As measured, AlH3O3 (P21/c) has a volume of 7.39 Å³/atom (diffraction). When gibbsite AlH3O3 is calculated with the RPA on the volume (on r2SCAN's orbitals), the equilibrium volume V_0 within the random phase approximation (RPA) is 7.69 Å^3/atom.